DFT results

Formula; Space group; Case; measured; Method; Remark; Result
NaCa4GaO6; No. 12; -; -; r2SCAN; -; net magnetic moment 0.00 μB per atom
2H-MoSSe; P63mc; -1% biaxial strain in the (0001) plane; -; GFN1-xTB (tight binding); doubtful: it relaxed to a cell whose proportions differ from the given one's by over 8%; volume 18.6 Å³ per atom
Nb2AlB3; No. 191; -; -; LDA; -; "density 6.42 g/cm³; states at Fermi level 0.37 per eV per atom"
YSeF; Cmcm; -; -; HSE06; -; calculated band gap 2.28 eV
TaNbS2; P-6m2; -; -; r2SCAN; -; "density 9.06 g/cm³; energy above competing phases 185 meV/atom; cohesive energy 6.02 eV/atom; states at Fermi level 0.62 per eV per atom"
IrSi3BAs4; No. 1; -; -; r2SCAN; -; formation energy -0.29 eV per atom
zircon-type ThGeO4; -; -; -; r2SCAN; -; net magnetic moment 0.00 μB per atom
BaTaN2; No. 129; -; -; r2SCAN; -; volume 17.2 Å³ per atom
TiS; No. 187; -; -; r2SCAN; -; calculated band gap 0.00 eV
K2Pb2As4S9; No. 1; -; -; r²SCAN+rVV10; -; calculated band gap 1.75 eV
BaTe2O5; P212121; -; -; r2SCAN; -; net magnetic moment 0.00 μB per atom
K5Mn3F12; P4/m; -; -; r²SCAN+U; -; calculated least direct gap 0.90 eV
FrUTaO6; No. 76; -; -; r2SCAN; -; "shear modulus 57 GPa; Young's modulus 139 GPa"
ordered Sc0.5In0.5N; No. 115; -; -; PET-MAD-S 1.6 (machine-learned potential); -; "shear modulus (Hill average) 49.20 GPa; Young's modulus (Hill average) 131.7 GPa; elastic constant C11 230.7 GPa; elastic constant C12 62.17 GPa; elastic constant C13 116.8 GPa; elastic constant C33 167.3 GPa"
ScSeCl; No. 59; -; -; r²SCAN+D4; -; "lowest optical vibration at Γ 88 cm⁻¹; highest vibration at Γ, with the longitudinal shift 340 cm⁻¹"
IrTe2I; No. 14; -; -; r²SCAN+rVV10; -; formation energy -0.33 eV per atom
CoAsO4; No. 74; -; -; r²SCAN+U; -; "largest atomic moment 2.98 μB; magnetisation 0.00 T; lead of parallel spins over the best other order -33.1 meV per magnetic atom"
alpha-cristobalite SiO2; No. 92; -; volume 14.27 Å³/atom (diffraction); non-SCC DFTB (tight binding); -; volume 13.5 Å³ per atom
CsCl-type MgPd; No. 221; under biaxial strain of -1% in the (001) plane; -; PBEsol; -; "density of states within about 0.2 eV of the Fermi level 0.405 states/eV per atom; Drude plasma energy (mean over directions) 7.305 eV; Drude plasma energy (in the basal plane) 6.996 eV; Drude plasma energy (along c) 7.886 eV; resistivity times mean free path, ρλ (mean over directions) 8.490 10⁻¹⁶ Ω m²; resistivity times mean free path, ρλ (in the basal plane) 8.582 10⁻¹⁶ Ω m²"
orthorhombic LaYO3; -; -; -; r2SCAN; -; "electronic permittivity 4.25; lowest optical vibration 64 cm⁻¹; top vibration frequency 612 cm⁻¹"
CsInSn2Te6; No. 162; -; -; r²SCAN+rVV10; -; net magnetic moment 0.00 μB per atom
In4SiS4; No. 82; -; -; r²SCAN+rVV10; -; "density 4.24 g/cm³; energy above competing phases 83 meV/atom; cohesive energy 3.62 eV/atom"
LuScAu; Pnma; -; -; r2SCAN; -; formation energy -0.73 eV per atom
Li2Ti2O5; No. 10; -; -; LDA; -; volume 9.3 Å³ per atom
Bi2GeTe4; R-3m; -; band gap 0.2 eV (0 K); r²SCAN+rVV10; -; calculated band gap 0.87 eV
Ni3Se2S; No. 194; -; -; r2SCAN; -; "density 6.55 g/cm³; energy above competing phases 14 meV/atom; cohesive energy 4.04 eV/atom"
CsK2MnH6; No. 139; -; -; r2SCAN; -; "density 2.85 g/cm³; energy above competing phases 45 meV/atom; cohesive energy 2.16 eV/atom"
2H-NbS2; No. 194; 2D sheet, 1-layer; -; rev-vdW-DF2; -; cleavage energy 0.50 J/m²
Ba2Be3O5; No. 150; -; -; r2SCAN; -; shear modulus 50 GPa
antifluorite Li2S; Fm-3m; -; -; HSE06; -; calculated smallest direct gap 5.422 eV
Th4BC3; No. 221; -; -; r2SCAN; -; volume 19.6 Å³ per atom
NH2Cl; P21; -; -; r²SCAN+D4; -; net magnetic moment 0.00 μB per atom